First-principles data

r2SCAN predicts that aravaipaite (Pb3AlF9·H2O) (P-1) has a second-order elastic constant C44 of 25.6 GPa, a second-order elastic constant C55 of 30.1 GPa, a second-order elastic constant C66 of 34.0 GPa, a second-order elastic constant C14 of 10.6 GPa, a second-order elastic constant C15 of -2.9 GPa and a second-order elastic constant C16 of -5.1 GPa. r2SCAN predicts that orthorhombic Ba2Zn3 (Cmcm) has a reflectance at 450 nm of 43 %, a reflectance at 550 nm of 65 %, a reflectance at 633 nm of 72 % and a reflectance at 650 nm of 73 %. HSE06 gives monoclinic Zr2CoNiSi2 (C2/m) (+1.5% [100] uniaxial strain, lateral dimensions fixed) a calculated band gap of 0.00 eV. r2SCAN + SOC gives hexagonal Ca6InN5 (P63/mcm) a r2SCAN band gap with spin-orbit coupling of 0.96 eV. r2SCAN gives tetragonal Rb2TaF4 (I4/mmm) (lattice fixed to that of Rb2VF4) a mean nearest-neighbour distance of 2.278 Å and an average distance from the Ta site to its 6 nearest neighbors of 2.111 Å. r2SCAN+rVV10 gives rhombohedral Rb2KPa3S8 (R3m) a magnetic moment of 0.14 μ_B/atom. HSE06 + SOC gives Zr2TiNi2Pd2As4 (Pm) a 300 K undoped thermopower along the axis of third-highest σ of 0 uV/K, a 600 K undoped thermopower along the axis of third-highest σ of -2 uV/K and a 900 K undoped thermopower along the axis of third-highest σ of -17 uV/K. r2SCAN + SOC gives mobile holes (h⁺) in orthorhombic YAlGeO5 (Pbam) (remark: The holes are so heavy that they may hop rather than move in bands, which the calculation assumes) a maximum PF/τ at 300 K of 15 ×10¹⁰ W/(m K² s), a maximum PF/τ at 600 K of 16 ×10¹⁰ W/(m K² s) and a maximum PF/τ at 900 K of 16 ×10¹⁰ W/(m K² s). PET-MAD, Reuss's bound at 300 K, on a structure that the potential relaxed and DFT didn't gives scheelite-type BaWO4 (I41/a) an incompressibility of 58 GPa. Experiment gives it a bulk modulus of 57 GPa (scheelite, powder x-ray diffraction under pressure). r2SCAN with HSE06's shift gives non-crystalline Si2AsSe2 (remark: a learned potential made the glass; this method failed a lab check: Tauc gap, between like materials) a calculated band gap energy by the Tauc method of 1.889 eV. r2SCAN predicts that monoclinic Sc2TcO5 (C2/c) has an average volume per atom of 11.2 Å³ per atom. r2SCAN+rVV10 predicts that triclinic C9H16B9NO (P-1) has an incompressibility of 12 GPa. PBEsol predicts that monoclinic Y3Ag2Si4 (C2/m) has a N(E) within ~0.4 eV of E_F of 0.378 states/eV per atom. r2SCAN+U+rVV10 predicts that orthorhombic CrF5 (Pbcm) has a Cr RMS displacement per axis at 298 K of 0.128 Å and a F RMS displacement per axis at 298 K of 0.168 Å. r2SCAN+rVV10 predicts that monoclinic TcOCl2 (C2/m) has a Bader volume averaged over Tc sites of 11.7 Å^3, a Bader volume averaged over O sites of 12.6 Å^3 and a Bader volume averaged over Cl sites of 25.0 Å^3. r2SCAN gives tetragonal FeCoIr2 (P4/mmm) an imaginary part of the interband dielectric function at 0.5 eV of 103, an imaginary part of the interband dielectric function at 0.75 eV of 89, an imaginary part of the interband dielectric function at 1 eV of 68, an imaginary part of the interband dielectric function at 1.25 eV of 54, an imaginary part of the interband dielectric function at 1.5 eV of 56 and an imaginary part of the interband dielectric function at 2 eV of 48. r2SCAN predicts that In8Ga3Bi2 (C2/m) has an indium 5s density of states at the Fermi energy per eV per indium atom of 0.11, an indium 5p density of states at the Fermi energy per eV per indium atom of 0.29, a gallium 4s density of states at the Fermi energy per eV per gallium atom of 0.086, a gallium 4p density of states at the Fermi energy per eV per gallium atom of 0.30, a bismuth 6s density of states at the Fermi energy per eV per bismuth atom of 0.046 and a bismuth 6p density of states at the Fermi energy per eV per bismuth atom of 0.40. r2SCAN+U predicts that tetragonal MnFe2F6 (P42/mnm) (absolute temperature 300 K) has a phonon frequency below which 50% of the heat is carried for a grain size of 100 nm of 87 cm⁻¹ and a phonon frequency below which 90% of the heat is carried for a grain size of 100 nm of 200 cm⁻¹. r2SCAN predicts that monoclinic Pt11Ga5 (P2/m) has a platinum 5d density of states at the Fermi energy per eV per platinum atom of 0.49, a gallium 4s density of states at the Fermi energy per eV per gallium atom of 0.041 and a gallium 4p density of states at the Fermi energy per eV per gallium atom of 0.067. PBEsol predicts that cubic MnFeNiGa (F-43m) (at 10 GPa) has a magnetic moment of 1.00 μ_B/atom. In the lab, MnFeNiGa (F-43m) at ambient pressure shows a saturation moment per atom of 0.8625 μB (5 K, SQUID magnetometry). SG4 predicts that Cu6SnMoS8 (F-43m) (+5.4% shear strain between [110] and [001]) has an effective mass of electrons of 0.18 m0. r2SCAN and r2SCAN+rVV10 gives orthorhombic SiSe (Cmc21) a largest linear electro-optic coefficient of 96.4 pm/V, a max. electro-optic FOM (n³r) of 2494 pm/V and a largest electro-optic n³r normalised to the permittivity along the field of 169 pm/V. r2SCAN gives MgAl2Zr7N11 (Cm) an energy width of the hyperbolic regime of 0.27 eV, a metric chroma (C*) of 9, a lightness index L* of 50, a CIELAB red–green component of -2, a b* value of -8 and a lowest principal plasma energy of 0.12 eV. r2SCAN predicts that Ba3BiTe2O9 (P-3m1) has an optical absorption per unit volume of a small spherical particle in water between 400 and 700 nm of 8.6 μm²/μm³ and an optical absorption per unit volume of a small spherical particle in water between 700 and 1350 nm of 6.8 μm²/μm³. MACE-MPA-0 (machine-learned potential) predicts that hexagonal AgCuGa2O4 (P-6m2) (at 1.5 GPa) has a lowest optical-branch frequency at the BZ center (negative for an imaginary mode) of 46.98 cm⁻¹. r2SCAN predicts that the (110) surface of cubic NbFe4Ru (F-43m) (half a plane of Fe termination above NbFe2Ru) has an E_vac − E_F of 4.07 eV. HSE06 + SOC predicts that Bi2O2S (P-3m1) has a thermoelectric power of the undoped crystal parallel to the a axis at 900 K of -350 uV/K and an undoped c-axis Seebeck coefficient at 900 K of -552 uV/K. PET-OMat-S (machine-learned potential) predicts that B2 CoGa (Pm-3m) has an average volume per atom of 12.0 Å³ per atom. Experimentally, CoGa (Pm-3m) has a volume of 11.98 Å³/atom (diffraction). the study of adsorption in HSE06 (starting from r2SCAN's structures) gives the (001) surface of Ti8N5 (P-4m2) a HSE06 adsorption energy of O of -2.955 eV. r2SCAN gives a Rh_Ir center in hexagonal Zr5Ir3 (P63/mcm) (sublattice concentration 1/12) a N(E) within ~0.4 eV of E_F of 0.822 states/eV per atom. r2SCAN predicts that tetragonal ZrPd5Al4 (P4/mmm) has a second-order elastic constant C11 of 193 GPa, a second-order elastic constant C12 of 149 GPa, a second-order elastic constant C13 of 145 GPa, a second-order elastic constant C33 of 224 GPa, a second-order elastic constant C44 of 88.4 GPa and a second-order elastic constant C66 of 79.3 GPa. perturbation theory for the dielectric response (r2SCAN) predicts that monoclinic TeBrO3F5 (P21/c) has an optical dielectric constant entering the Fröhlich polaron model of 2.47.